When ZrSiO4 (phase not stated) is measured, the linear thermal expansion coefficient is 4.5 10⁻⁶/K (293 to 973 K, mean). When ZrSiO4 (tetragonal, I41/amd) is measured, the heat capacity is 98.83 J/(mol K) (298 K). When ZrSiO4 (zircon, I41/amd) is measured, the Grüneisen parameter is 0.89 (from thermal expansion, bulk modulus and specific heat, from elastic constants) and the standard entropy is 84 J/(mol K) (298 K). According to GGA-PBEsol, reidite (ZrSiO4) (#88) has a wavenumber of the lowest-lying optical phonon at the Brillouin zone centre (negative if imaginary) of 197.8 cm-1, a directionally averaged linear coefficient of thermal expansion (CTE) at room temperature of 4.338 ×10⁻⁶ K⁻¹, a Grüneisen coefficient at a temperature of 300 K of 1.109, a molar heat capacity at constant pressure and 300 K of 100.32 J/(mol K) and a S at 298.15 K of 79.32 J/(mol K). Measurements on Ru (P63/mmc) find a linear thermal expansion coefficient of 6.4 10⁻⁶/K (298 K), a linear thermal expansion coefficient of 6.7 10⁻⁶/K (hcp, in the basal plane, 300 K), a linear thermal expansion coefficient of 8.8 10⁻⁶/K (hexagonal, along c, 323 K) and a heat capacity of 24.06 J/(mol K) (hcp, 298 K). According to GGA-PBEsol, hcp Ru (#194) has a wavenumber of the lowest-lying optical phonon at the Brillouin zone centre (negative if imaginary) of 196.2 cm-1, a directionally averaged linear coefficient of thermal expansion (CTE) at room temperature of 5.825 ×10⁻⁶ K⁻¹, a basal-plane linear expansion coefficient α_⊥ at room temperature of 5.247 ×10⁻⁶ K⁻¹, a linear thermal expansivity along c at room temperature of 6.982 ×10⁻⁶ K⁻¹, a Grüneisen coefficient at a temperature of 300 K of 2.089 and a molar heat capacity at constant pressure and 300 K of 23.78 J/(mol K). At the PET-OMAD-S (machine-learned potential) level, K2PtC2 (#164) shows a wavenumber of the lowest-lying optical phonon at the Brillouin zone centre (negative if imaginary) of 50.88 cm-1, a directionally averaged linear coefficient of thermal expansion (CTE) at room temperature of 23.29 ×10⁻⁶ K⁻¹, a basal-plane linear expansion coefficient α_⊥ at room temperature of 37.00 ×10⁻⁶ K⁻¹, a linear thermal expansivity along c at room temperature of -4.126 ×10⁻⁶ K⁻¹, a Grüneisen coefficient at a temperature of 300 K of 1.371 and a molar heat capacity at constant pressure and 300 K of 106.90 J/(mol K). In the lab, TiH2 (I4/mmm) shows a heat capacity of 30.3 J/(mol K) (298.15 K) and a standard entropy of 29.7 J/(mol K) (298.15 K). In the lab, TiH2 (Fm-3m) shows a linear thermal expansion coefficient of 12.53 10⁻⁶/K (powder, 303 to 673 K, in-situ EXAFS). At the LDA level, epsilon-TiH2 (#139) shows a wavenumber of the lowest-lying optical phonon at the Brillouin zone centre (negative if imaginary) of 1175 cm-1, a directionally averaged linear coefficient of thermal expansion (CTE) at room temperature of 5.082 ×10⁻⁶ K⁻¹, a Grüneisen coefficient at a temperature of 300 K of 1.088, a molar heat capacity at constant pressure and 300 K of 27.303 J/(mol K) and a S at 298.15 K of 26.529 J/(mol K). Experimentally, LiCoO2 (R-3m) at ambient pressure has a linear thermal expansion coefficient of 13 10⁻⁶/K (polycrystal, 95% dense, 323 to 673 K, dilatometry), a heat capacity of 71.56 J/(mol K) (298.15 K, adiabatic calorimetry) and a standard entropy of 52.44 J/(mol K) (298.15 K, adiabatic calorimetry). According to GGA-PBEsol, layered LiCoO2 (under an applied pressure of 10 GPa) has a wavenumber of the lowest-lying optical phonon at the Brillouin zone centre (negative if imaginary) of 306.0 cm-1, a directionally averaged linear coefficient of thermal expansion (CTE) at room temperature of 8.118 ×10⁻⁶ K⁻¹, a Grüneisen coefficient at a temperature of 300 K of 1.267, a molar heat capacity at constant pressure and 300 K of 69.16 J/(mol K) and a S at 298.15 K of 47.40 J/(mol K). In the lab, MgCO3 (R-3c) shows a linear thermal expansion coefficient of 11 10⁻⁶/K (calcite), a Grüneisen parameter of 1.35 (single crystal, 298 K, thermodynamic, with Hill average bulk modulus), a heat capacity of 75.5 J/(mol K) (298.15 K, evaluated table of thermochemical data) and a standard entropy of 65.7 J/(mol K) (298 K). At the GGA-PBEsol level, magnesite (MgCO3) (R-3c) shows a wavenumber of the lowest-lying optical phonon at the Brillouin zone centre (negative if imaginary) of 213.3 cm-1, a directionally averaged linear coefficient of thermal expansion (CTE) at room temperature of 10.90 ×10⁻⁶ K⁻¹, a Grüneisen coefficient at a temperature of 300 K of 1.322, a molar heat capacity at constant pressure and 300 K of 76.50 J/(mol K) and a S at 298.15 K of 65.45 J/(mol K). According to GGA-PBEsol, KLaTe2 (R-3m) has a wavenumber of the lowest-lying optical phonon at the Brillouin zone centre (negative if imaginary) of 87.80 cm-1, a directionally averaged linear coefficient of thermal expansion (CTE) at room temperature of 18.35 ×10⁻⁶ K⁻¹, a Grüneisen coefficient at a temperature of 300 K of 1.346, a molar heat capacity at constant pressure and 300 K of 100.12 J/(mol K) and a S at 298.15 K of 186.80 J/(mol K). At the GGA-PBEsol level, LiRuGa2 (#225) shows a wavenumber of the lowest-lying optical phonon at the Brillouin zone centre (negative if imaginary) of 174.1 cm-1, a directionally averaged linear coefficient of thermal expansion (CTE) at room temperature of 12.50 ×10⁻⁶ K⁻¹, a Grüneisen coefficient at a temperature of 300 K of 1.741, a molar heat capacity at constant pressure and 300 K of 92.92 J/(mol K) and a S at 298.15 K of 124.32 J/(mol K).